Calculated properties

Within r2SCAN+rVV10, Sr5C4S [Cm] is found to have a nearest-neighbour spacing d(C–C) of 1.27 Å, a minimum strontium–carbon bond distance d_min of 2.62 Å and a minimum strontium–sulfur bond distance d_min of 2.90 Å. Sc2InTe4 [Cmcm] was studied in HSE06, where its calculated energy gap equals 0.00 eV. Within r2SCAN with HSE06's shift, glassy As4SeS5 (remark: a learned potential made the glass) is found to have an index of refraction at 1550 nm of 2.552. Within r²SCAN, YPt2Zn9 [I41/amd] is found to have a hyperbolic spectral bandwidth Δ(ħω) of 0.00 eV and an average interband ε₂ between 800 and 2500 nm of 54. Within r²SCAN, TiPtAuZn [F-43m] is found to have a free-carrier plasma frequency of 5.14 eV, a √⟨v_F²⟩ of 4.89 ×10⁵ m/s and a ρ_0λ product of 9.42 ×10⁻¹⁶ Ω m². Within r²SCAN, Hg2SnSiP4 [I-4] (600 K) is found to have a phonon frequency below which 50% of the heat is carried of 25 cm^-1 and a phonon frequency below which 90% of the heat is carried of 108 cm^-1. Within HSE06, Pb2MnSnBr8 [P2/m] is found to have a calculated energy gap of 3.04 eV. In2Al2PSb2As [Cmm2] was studied in evGW0@PBEsol, where its calculated energy gap equals 0.76 eV. Within r2SCAN+rVV10, Zr2PTe2 [R-3m] is found to have an absorptive part of the interband relative permittivity at 0.5 eV of 20, an absorptive part of the interband relative permittivity at 0.75 eV of 14, an absorptive part of the interband relative permittivity at 1 eV of 7.4, an absorptive part of the interband relative permittivity at 1.25 eV of 6.5, an absorptive part of the interband relative permittivity at 1.5 eV of 6.7 and an absorptive part of the interband relative permittivity at 2 eV of 12. Within r²SCAN, La2Rh3CuAs4 [P-4m2] is found to have an average interband ε₂ between 800 and 2500 nm of 30. In experiments on TiO (Fm-3m), the volume is 9.89 Å³/atom (diffraction). Within r²SCAN, TiO [P-62m] is found to have an average volume per atom of 10.3 Å3/atom. Y2TiRh4As3 [P-4m2] was studied in r²SCAN, where its reflectance at a wavelength of 450 nm equals 49 %, its reflectance at a wavelength of 550 nm equals 50 %, its reflectance at a wavelength of 633 nm equals 49 % and its reflectance at a wavelength of 650 nm equals 48 %. Within r²SCAN, Sc2Se2S [C2/m] (600 K) is found to have a percentage ratio of third-order to harmonic forces under classical thermal sampling of 25, a percentage share of four-phonon interactions in the scattering of heat-conducting phonons of 8 and a percentage contribution of tunneling to thermal conductivity of 13. RhIn2 [Fm-3m] was studied in GGA-PBEsol, where its lowest optical-branch frequency at the BZ center (negative for an imaginary mode) equals 144.2 cm^-1, its EPC constant λ equals 0.332 and its mean free path of electrons at 300 K equals 12.66 nm. Within r²SCAN, TaRhSn [F-43m] (at 300 K) is found to have an ω at 50% κ_ph accumulation (100 nm grains) of 93 cm^-1 and an ω at 90% κ_ph accumulation (100 nm grains) of 161 cm^-1. Within r²SCAN, Y5FeNi [Cc] is found to have a shear modulus G of 19 GPa and a Young's modulus of 50 GPa. Within r²SCAN, Mo4RhPt3 [Amm2] is found to have a density of states within about 0.2 eV of the Fermi energy of 0.556 states/eV per atom. BaAlGeF [P4/nmm] was studied in r²SCAN, where its lowest optical-branch frequency at the BZ center (negative for an imaginary mode) equals 74.43 cm^-1. Fe2RuIn3 [P4/mmm] was studied in GGA-PBEsol, where its ρ_calc equals 9.797 g/cm^3, its mean nearest-neighbour (NN) spacing equals 2.709 Å, its a-axis length equals 3.256 Å and its first-shell ⟨d⟩ at the In site equals 2.883 Å. Within SCAN, InAl3As4 [I4/mmm] is found to have a density of states within about 0.2 eV of the Fermi energy of 0.459 states/eV per atom. Within rVV10, ScB2N3 [P63/m] (on the lattice of AlB2N3) is found to have a m_e* of 0.70 m_0. Within r²SCAN, BaNiAs2 [Cmcm] is found to have a Ba 5d partial density of states at the Fermi level per eV per Ba atom of 0.16, a Ni 3d partial density of states at the Fermi level per eV per Ni atom of 0.52, an As 4s partial density of states at the Fermi level per eV per As atom of 0.028 and an As 4p partial density of states at the Fermi level per eV per As atom of 0.32. Within r²SCAN, LiNdTi2O6 [Pmc21] is found to have a mean polar LO phonon energy of 85 meV. SrLaBi2S6 [P21/c] was studied in r2SCAN+rVV10, where its shear modulus G equals 26.0 GPa, its Young's modulus equals 67.1 GPa, its Poisson ratio equals 0.29, its ρ_calc equals 5.60 g/cm^3, its hydrostatic bulk modulus equals 53.0 GPa and its elastic anisotropy index Aᵁ equals 0.74.